tetragonal LaTi₂Ge₂ (space group I4/mmm, #139) | r2SCAN+rVV10 | E_form -0.79 eV per atom
NiAs-type SnCu, +1% uniaxial deformation along [0001] | GGA-PBEsol | unit cell dimension a 4.107 Å | lattice constant c 5.030 Å | density 8.237 g/cc | mean nearest-neighbour distance 2.600 Å | shortest bond length from Sn to its first coordination sphere 2.684 Å | d_max from Sn to its first coordination shell 2.684 Å [lab value: unstrained SnCu (NiAs type, P63/mmc): a = 4.198, c = 5.096 Å (298 K)]
rhombohedral TiCrC₂ (space group R3̄m, #166) | r²SCAN | unit cell dimension a 2.954 Å | lattice constant c 14.55 Å | density 5.613 g/cc | mean nearest-neighbour distance 2.076 Å
orthorhombic Ba₂Fe₂O₅ (space group Pmna, #53) | r2SCAN+rVV10 | density 6.06 g/cc | atomization energy per atom 5.52 eV per atom
trigonal Pd₃P₂S₈ (space group P3̄m1, #164), (0001)-plane biaxial strain: -1.5% | PBE+D3(BJ) | static dielectric constant 8.4
Li2CO3 (space group Cm) | r2SCAN+rVV10 | incompressibility 68 GPa [lab value: Li2CO3 (C2/c): bulk modulus 31.5 GPa (powder, high-pressure neutron diffraction)]
hexagonal YSF | r2SCAN with independent particles and HSE06's gap | electronic contribution to the relative permittivity at the independent-particle level 4.34 | Abbe number (νd) 19.2 | difference in optical absorption threshold between polarizations 0.05 eV | linear absorption coefficient at a wavelength of 589 nm 0.00 per μm
rhombohedral Zr₂TiB₆ (space group R3̄m, #166) | PET-OMAD-S (machine-learned potential) | incompressibility 228 GPa
trigonal CaMg₃Cd₂P₄ (space group P3̄m1, #164) | HSE | calculated E_gap 1.80 eV
ZnTe | r2SCAN+rVV10 | lowest zone-center optical phonon frequency 181 1/cm | wavenumber of the highest vibrational mode at the Brillouin zone center with TO–LO splitting 207 1/cm | average frequency ω_avg of the polar lattice vibrations 181 1/cm
WNb (space group Pm-3m), on the lattice of WMo | r²SCAN | resistivity ρ at 300 K 3.5 μΩ cm
stishovite (SiO2) (space group P42/mnm) | GGA-PBEsol | mean atomic volume 7.9 Å³ per atom [lab value: volume 7.77 Å³/atom (diffraction)]
hexagonal AlRhO₃ (space group P6₃/mmc, #194) | r²SCAN | mh* along the lightest direction 6.06 m0 | mh* along the heaviest direction 6.17 m0 | hole DOS mass 13.86 m0 | VB1–VB2 splitting at the VBM 0.11 eV | smallest energy separation to the next band among states near the valence band maximum 0.00 eV | magnitude of the exchange splitting of the valence band edge 0.00 eV
In2O3 (space group P-3m1) | a calculation of effective masses (r2SCAN on HSE06's structure, without spin-orbit coupling) | avg. mh* 1.39 m0 | electron density-of-states effective mass 0.18 m0 | smallest principal value of the conduction-band effective mass tensor 0.16 m0 | effective electron mass mn* in the direction of largest mass 0.19 m0 | energy separation to the next conduction band at the CBM 4.25 eV | hole DOS mass 7.51 m0 [lab value: In2O3 (cubic, Ia-3): electron mass 0.3 m_e]
hexagonal AgAlO₂ (space group P6₃/mmc, #194) | GGA-PBEsol | frequency of the lowest Γ-point optical mode (negative values denote imaginary frequencies) 48.60 1/cm | average lattice thermal conductivity at room temperature 41.92 W m⁻¹ K⁻¹ | phonon thermal conductivity κph in the plane normal to c at room temperature 44.98 W m⁻¹ K⁻¹ | lattice thermal conductivity in the c direction at room temperature 35.78 W m⁻¹ K⁻¹ | average lattice thermal conductivity of the isotopically pure crystal at room temperature 42.44 W m⁻¹ K⁻¹
rhombohedral NaHSe (space group R3m, #160) | at 0 K, PBE | largest linear electro-optic coefficient at constant strain 4.05 pm/V | maximum clamped electro-optic figure of merit n³r 30.8 pm/V | maximum ratio of clamped n³r to the dielectric constant in the field direction 3.72 pm/V
hcp Tl | GGA-PBEsol (remark: without LO-TO splitting) | maximum zone-center phonon frequency (no LO-TO splitting) 88 1/cm
tetragonal GaPO₄ (space group I4̄, #82) | GGA-PBE | calculated direct band gap 5.131 eV [lab value: GaPO4 (P3121): band gap 7.1 eV]
cubic NiAs₂ | GGA-PBE | density 7.12 g/cc | energy above the lowest-energy combination of other phases 14 meV atom⁻¹ | atomization energy per atom 3.81 eV per atom | DOS at the Fermi level 0.28 per eV per atom [lab value: density 7.24 g/cm³ (pyrite, 298 K)]
monoclinic LaSBr (space group P2₁/c, #14) | r2SCAN+rVV10 | density 4.72 g/cc | energy above the lowest-energy combination of other phases -3 meV atom⁻¹ | atomization energy per atom 5.37 eV per atom [lab value: LaSBr (CeSI type, orthorhombic, Pbca): density 4.72 g/cm³ (X-ray density)]
trigonal Li₅Mg₂Rh₂As₃ (space group P3m1, #156) | GGA-PBE | mean atomic volume 14.7 Å³ per atom
hexagonal La₂O₂S, +1.5% biaxial strain parallel to (0001), zero out-of-plane strain | MACE-MPA-0 (machine-learned potential) | total energy per atom referenced to zero strain 5.812 meV atom⁻¹ | average in-plane normal stress (+ tensile, − compressive) 2.981 GPa
V₄AlC₃ MAX phase | r2SCAN, from the Fermi surface | mean intraband plasma frequency 2.52 eV
orthorhombic NiF₄ (space group Cmce, #64), ISPIN = 1 | r²SCAN | mean atomic volume 11.0 Å³ per atom